- perovskite lanthanum rhodate: r²SCAN+rVV10 ΔHf -2.4 eV atom⁻¹
- Ga3 Sc5 (P63/mcm, #193): GGA-PBEsol ΔHf -0.5 eV atom⁻¹ [experiment: formation enthalpy = -475.2 kJ/mol (powder, 298 K, direct synthesis calorimetry)]
- Cu2 O5 Sr2 (Aem2, #39): r²SCAN ΔHf -1.7 eV atom⁻¹
- N1 Ti1 W1 (I41md, #109): GGA-PBEsol ΔHf -0.9 eV atom⁻¹
- Ce1 In2 Ni3 (P6/mmm, #191): GGA-PBE ΔHf -0.3 eV atom⁻¹
- Hg4CdO5 (C2): HSE06+D3 ΔHf -0.4 eV atom⁻¹
- Cs1 F4 Tl3 (P63mc, #186): r²SCAN ΔHf -2.1 eV atom⁻¹
- Ca1 H3 Ni1 (Pm-3m, #221): AM05 (remark: doubtful: it includes the strain energy of another functional's geometry) ΔHf -0.6 eV atom⁻¹
- As6 Ti5 (C2/m, #12): r²SCAN ΔHf -0.9 eV atom⁻¹
- Zr3Si2 (P4/mbm): GGA-PBEsol ΔHf -1.0 eV atom⁻¹ [experiment: formation enthalpy = -92 kcal/mol (tetragonal)]
- N2 Na1 Ta1 (R-3m, #166): BLYP (remark: doubtful: it includes the strain energy of another functional's geometry) ΔHf -0.9 eV atom⁻¹
- PdGa5 (I4/mcm): r²SCAN+rVV10 ΔHf -0.2 eV atom⁻¹
- NbCuRhAl (P4mm): r²SCAN ΔHf -0.5 eV atom⁻¹
- PuS (Fm-3m): GGA-PBE ΔHf -1.8 eV atom⁻¹ [experiment: formation enthalpy = -105 kcal/mol (298 K)]
- chalcopyrite TlAgSe2: r²SCAN+rVV10 ΔHf -0.2 eV atom⁻¹
- Ag3 Sb1 Sn2 (P63/mmc, #194): r²SCAN ΔHf 0.1 eV atom⁻¹
- Se5 Te1 Tl3 Tm1 (Cm, #8): r²SCAN+rVV10 ΔHf -0.8 eV atom⁻¹
- SrGa2Al2 (I4/mmm): r²SCAN ΔHf -0.4 eV atom⁻¹
- Ir2 O4 Tl1 (P2/m, #10): vdW-DF3-opt2 ΔHf -0.7 eV atom⁻¹
- cubic lithium zinc antimonide: HSE06+D3 ΔHf -0.4 eV atom⁻¹
- Fe9 Si8 Zr2 (P6/mmm, #191): r²SCAN ΔHf -0.4 eV atom⁻¹
- Mg1 O2 Zn1 (I-42d, #122): r²SCAN ΔHf -2.3 eV atom⁻¹
- In2 Sr1 (P63/mmc, #194): r²SCAN+rVV10 ΔHf -0.6 eV atom⁻¹
- F3 H1 Mg1 Mn1 (Cc, #9): r²SCAN+U ΔHf -2.6 eV atom⁻¹
- Cs2Rh2Sn3O10 (C2/m): r²SCAN ΔHf -1.6 eV atom⁻¹
- Cs1 O8 P2 Ta1 (P-3, #147): r²SCAN+rVV10 ΔHf -2.7 eV atom⁻¹
- Hf1 N2 W1 (P-6m2, #187): PET-OMAD-S (machine-learned potential) ΔHf -1.1 eV atom⁻¹
- C1 Nb6 O2 (P-31m, #162): r²SCAN ΔHf -1.1 eV atom⁻¹
- N2 Sc1 Zr1 (P4/mmm, #123), 1 + 1 superlattice: PBEsol+SOC (remark: doubtful: it includes the strain energy of another functional's geometry) ΔHf -2.1 eV atom⁻¹
- B1 In1 Ti2 (P63/mmc, #194): r²SCAN ΔHf -0.5 eV atom⁻¹
- Be(BF4)F (P31c): r²SCAN ΔHf -3.2 eV atom⁻¹
- S1 Se1 Th1 (Pnma, #62): r²SCAN+rVV10 ΔHf -2.2 eV atom⁻¹